| compound | symmetry | case | lab value | method | remark | result |
|---|---|---|---|---|---|---|
| WFeP$_{8}$ | P$\bar{3}$1c | - | - | r²SCAN | - | unscreened plasma frequency 1.38 eV; √⟨v_F²⟩ 2.33 ×10⁵ m/s; λ × ρ$_{0}$ 81.8 ×10⁻¹⁶ Ω m²; min. plasma freq. 1.33 eV; max. plasma freq. 1.41 eV; electrical resistivity times electron mean free path (ρ·λ) for transport along the best axis 77.3 ×10⁻¹⁶ Ω m² |
| NbNi4P16 | C2/c | neutral Nb vacancy, Nb-rich | - | r²SCAN | - | unrelaxed defect formation energy 4.43 eV; change in total magnetization 0.0 μB |
| NbVO$_{4}$ | I4$_{1}$md | - | - | r2SCAN+U | - | elastic constant C$_{11}$ 471 GPa; elastic constant C$_{12}$ 32.4 GPa; elastic constant C$_{13}$ 152 GPa; elastic constant C$_{33}$ 379 GPa; elastic constant C$_{44}$ 89.2 GPa; elastic constant C$_{66}$ 45.8 GPa |
| AgVOF$_{4}$ | P2$_{1}$/c | - | - | r²SCAN | - | average Bader volume of Ag 17.8 Å^3; average Bader volume of V 6.4 Å^3; average Bader volume of O 14.5 Å^3; average Bader volume of F 13.1 Å^3 |
| Al$_{2}$Ge$_{2}$O$_{7}$ | C2/c | - | - | r²SCAN | - | shear elastic modulus 67.5 GPa; modulus of elasticity 171 GPa; Poisson's ratio 0.26; mass density 4.10 g/cc; bulk modulus B 115 GPa; universal elastic anisotropy index 0.38 |
| Fr$_{3}$VCl$_{6}$·4H$_{2}$O | Immm | - | - | r2SCAN + SOC | - | local orbital moment on V for spin quantisation along the a axis -0.032 μB; V orbital magnetic moment (spin quantization axis along c) -0.032 μB |
| Sr$_{2}$Sb$_{2}$O$_{2}$Se$_{3}$ | C2/m | hole transport | - | HSE06 + SOC | - | thermoelectric power (TEP) at 600 K with doping of 1e+18 per cubic centimetre 518 uV/K; thermoelectric power (TEP) at 600 K with doping of 1e+19 per cubic centimetre 323 uV/K; thermoelectric power (TEP) at 600 K with doping of 1e+20 per cubic centimetre 160 uV/K; thermoelectric power (TEP) at 600 K with doping of 1e+21 per cubic centimetre 58 uV/K |
| UPdIn | P-62m | Ni substituting for Pd (next to 6 In and 3 U), 16.7% Ni | - | optPBE-vdW | - | electronic DOS in a window of about ±0.4 eV centered on the Fermi energy 2.021 states/eV per atom; spin polarisation in the vicinity of the Fermi level 70.53 %; total spin moment m$_{s}$ of the cell 14.04 μB; maximum local spin moment 2.207 μB |
| PaBr5 | P21/c | - | formation enthalpy -864.9 kJ/mol, or -1.494 eV/atom (298 K, solution calorimetry) | r2SCAN+rVV10 | - | formation energy relative to the convex hull 0.0 meV per atom; cohesion energy 3.94 eV atom⁻¹; mass density 4.96 g/cc; formation energy E$_{f}$ calculated with spin–orbit coupling (SOC) -1.575 eV atom⁻¹ |
| C$_{4}$H$_{20}$N$_{4}$O$_{6}$P$_{2}$Zn | P2$_{1}$/c | - | - | r2SCAN+rVV10 | - | elastic constant C$_{11}$ 40.5 GPa; elastic constant C$_{12}$ 27.1 GPa; elastic constant C$_{13}$ 31.8 GPa; elastic constant C$_{22}$ 34.1 GPa; elastic constant C$_{23}$ 16.3 GPa; elastic constant C$_{33}$ 63.3 GPa |
| SrLa$_{2}$ | I4/mmm | - | - | r²SCAN | - | heat of formation 0.07 eV atom⁻¹ |
| amorphous C63Si37 at 2.143 g/cm³ | - | - | - | r2SCAN+rVV10 | a learned potential made the glass; this method failed its lab check; its conductivities tend to be low | κ$_{AF}$(600 K) 1.07 W/(m·K) |